Calculated properties

Task: estimate the r2SCAN meta-GGA result for HfNiGe (F-43m, No. 216).
Answer: average electron effective mass 0.65 m_0

Q: What does r2SCAN+rVV10 give for KNaTe3 (Pmmn, No. 59)?
A: The calculated Kane energy at the minimum direct band gap is 0.01 eV.

Q: What does r2SCAN meta-GGA give for Ir4Ni3PdGe3Si5 (Pm, No. 6)?
A: The calculated VBM–CBM gap is 0.00 eV.

Task: estimate the r2SCAN meta-GGA result for CuMnFeS3 (Cm).
Answer: theoretical density 3.94 g/cc, formation energy ΔEcp relative to the most competing phases 23 meV per atom and crystal binding energy relative to isolated atoms 4.15 eV/atom

Q: What does CHGNet 0.3.0 (machine-learned potential) give for NiAs-type PtSn (-2.4% biaxial strain in the (0001) plane) (remark: doubtful: it relaxed to a cell whose proportions differ from the given one's by over 8%)?
A: The strain energy is 7.006 meV per atom and the mean in-plane stress (negative in compression) is -2.341 GPa.

Task: estimate the r2SCAN+rVV10 result for Ac3ZrSb3Te2 (P63/mcm, No. 193).
Answer: Drude plasma energy (maximum over directions) 0.86 eV and ratio of the largest to the intermediate principal plasma frequency 1.0

Task: estimate the PBE+D3(BJ) result for zinc-blende aluminum arsenide(110) surface (10.1 Å film).
Answer: calculated minimum vertical band gap 1.306 eV
As measured, bulk AlAs (F-43m) has a smallest direct gap of 3.13 eV (Gamma-Gamma).

Task: estimate the r2SCAN meta-GGA result for Pu2C3-type cerium sesquicarbide.
Answer: volume 14.8 Å3/atom

Task: estimate the GGA-PBEsol result for rock-salt calcium selenide (Fm-3m, No. 225).
Answer: bulk modulus 52 GPa
Experimentally, it has a bulk modulus of 49 GPa (rock-salt).

Q: What does GGA-PBE give for RbCrI3 (P63/mmc, No. 194)?
A: The magnetic moment per atom is 0.80 μ_B/atom.

Q: What does GFN1-xTB (tight binding) give for wurtzite gallium nitride (P63mc, No. 186) (at 3 GPa)?
A: The volume is 12.6 Å3/atom.
As measured, GaN (P63mc) at ambient pressure has a volume of 11.52 Å³/atom (diffraction).

Q: What does rev-vdW-DF2 give for an ultrathin sheet of epsilon-molybdenum(VI) oxide (2 layers)?
A: The energy of cleavage is 0.28 J m⁻².

Q: What does GGA-PBEsol give for CSi7 (R3m, No. 160)?
A: The theoretical density is 2.468 g/cc, the mean nearest-neighbour distance is 2.180 Å, the lattice constant a is 3.656 Å, the lattice parameter c is 36.38 Å and the average distance from the C site to its 4 nearest neighbors is 2.112 Å.

Q: What does GGA-PBE give for Ca2Hf5O12 (P1, No. 1)?
A: The calculated VBM–CBM gap is 4.55 eV.

Q: What does r2SCAN meta-GGA give for RhBe3 (P63/mmc)?
A: The theoretical density is 5.78 g/cc, the formation energy ΔEcp relative to the most competing phases is 31 meV per atom, the crystal binding energy relative to isolated atoms is 4.67 eV/atom and the N(EF) is 0.27 per eV per atom.

Q: What does GGA-PBEsol give for Tl2InI3 (Cmmm, No. 65)?
A: The d_max from I to its first coordination shell is 3.585 Å.